Task: estimate the r2SCAN meta-GGA result for tetragonal intermetallic Fe2Pd9Zn [P4/mmm, No. 123].
Answer: magnetization M 0.77 μ_B/atom

Q: What does r2SCAN+U give for tetragonal barium yttrium manganese oxide (BaYMn2O5) [P4/nmm, No. 129]?
A: The magnetization M is 0.00 μ_B/atom.
In experiments on it, the saturation moment per atom is 0.1056 μB (powder, magnetization).

Task: estimate the r2SCAN meta-GGA result for rhombohedral strontium gallium fluoride (SrGaF6) [R-3m, No. 166].
Answer: magnetization M 0.12 μ_B/atom

Task: estimate the DFT (PBEsol) result for rhombohedral LiMgGeNbO6 [R3, No. 146].
Answer: magnetization M 0.00 μ_B/atom

Q: What does r2SCAN meta-GGA give for rhombohedral intermetallic Fe8Ir [R-3, No. 148]?
A: The magnetization M is 2.49 μ_B/atom.

Task: estimate the r2SCAN meta-GGA result for tetragonal chromium rhodium arsenide (CrRh5As) [P4/mmm, No. 123].
Answer: magnetization M 0.00 μ_B/atom

Task: estimate the r2SCAN+rVV10 result for triclinic C6H4O4N2·H2O [P-1, No. 2].
Answer: magnetization M 0.00 μ_B/atom

Task: estimate the r2SCAN+rVV10 result for hexagonal SiONH [P-62c, No. 190].
Answer: magnetization M 0.00 μ_B/atom

Q: What does r2SCAN meta-GGA give for orthorhombic gadolinium ruthenium oxide (GdRuO4) [Pca2_1, No. 29]?
A: The magnetization M is 0.00 μ_B/atom.

Task: estimate the r2SCAN meta-GGA result for hexagonal magnesium cobalt silicide (Mg2Co3Si) [P6_3/mmc, No. 194].
Answer: magnetization M 0.00 μ_B/atom

Q: What does r2SCAN+U+rVV10 give for rhombohedral mercury cobalt fluoride (HgCoF2) [R-3m, No. 166]?
A: The magnetization M is 0.75 μ_B/atom.

Q: What does r2SCAN+U give for monoclinic NaCa3Mg3FeSi8O24 [P2, No. 3]?
A: The magnetization M is 0.12 μ_B/atom.

Task: estimate the r2SCAN+rVV10 result for monoclinic palladium tin ruthenium telluride (Pd2SnRuTe6) [P2_1/c, No. 14].
Answer: magnetization M 0.00 μ_B/atom

Task: estimate the r2SCAN meta-GGA result for MgZn5Ti12O30 [Pm].
Answer: magnetization M 0.00 μ_B/atom

Q: What does SCAN give for cubic intermetallic LuCo [Pm-3m, No. 221]?
A: The magnetization M is 0.29 μ_B/atom.

Q: What does r2SCAN meta-GGA give for rhombohedral silver chromium tantalum sulfide (Ag2Cr3TaS8) [R-3m, No. 166]?
A: The magnetization M is 0.00 μ_B/atom.

Q: What does r2SCAN meta-GGA give for tetragonal Ni6SbSe2 [I4mm, No. 107]?
A: The magnetization M is 0.10 μ_B/atom.

Task: estimate the r2SCAN+SOC result for Cu3Au-type Ni3In (strained +4.5% in shear between [001] and [110]).
Answer: magnetization M 0.22 μ_B/atom

Q: What does r2SCAN+rVV10 give for orthorhombic barium gallium oxide (Ba5Ga6O14) [Cmc2_1, No. 36]?
A: The magnetization M is 0.00 μ_B/atom.

Task: estimate the r2SCAN+U+rVV10 result for MoOBr2 [C2/c].
Answer: magnetization M 0.50 μ_B/atom

Task: estimate the PBEsol+U+SOC result for rhombohedral gadolinium silver oxide (GdAgO2) [R-3m, No. 166].
Answer: magnetization M 1.74 μ_B/atom

Q: What does r2SCAN meta-GGA give for tetragonal intermetallic Zr2Sn2FeCo [P42_12, No. 90]?
A: The magnetization M is 0.51 μ_B/atom.

Task: estimate the r2SCAN meta-GGA result for rhombohedral sodium copper titanium sulfide (Na3CuTi3S8) [R-3m, No. 166].
Answer: magnetization M 0.00 μ_B/atom

Task: estimate the r2SCAN meta-GGA result for hexagonal manganese gallium nitride (Mn2GaN) [P6_3/mmc, No. 194].
Answer: magnetization M 0.00 μ_B/atom

Q: What does r2SCAN meta-GGA give for orthorhombic intermetallic RuPd7Pt [Imm2, No. 44] (remark: doubtful)?
A: The magnetization M is 0.66 μ_B/atom.

Task: estimate the DFT (PBEsol) result for monoclinic intermetallic Fe5Ni2 [C2/m, No. 12].
Answer: magnetization M 1.97 μ_B/atom

Task: estimate the r2SCAN meta-GGA result for SmMnSb2 [P4/nmm] (remark: 4f moments left out; the magnetic order is undecided).
Answer: magnetization M 0.00 μ_B/atom

Task: estimate the r2SCAN+rVV10 result for trigonal niobium sulfide (Nb5S8) [P312, No. 149] (remark: the magnetic order is undecided).
Answer: magnetization M 0.03 μ_B/atom

Task: estimate the r2SCAN+U result for rhombohedral Cu3Ni(OH)6Br2 [R-3m, No. 166].
Answer: magnetization M 0.00 μ_B/atom

Q: What does r2SCAN+rVV10 give for tetragonal copper vanadium telluride (Cu3VTe4) [P-42m, No. 111]?
A: The magnetization M is 0.00 μ_B/atom.

Q: What does HSE03 give for Fe2AgGa3 [P4/mmm] (on the lattice of Fe2AgAl3)?
A: The magnetization M is 0.75 μ_B/atom.

Task: estimate the r2SCAN+rVV10 result for orthorhombic magnesium indium antimonide (Mg4In14Sb17) [Imm2, No. 44].
Answer: magnetization M 0.00 μ_B/atom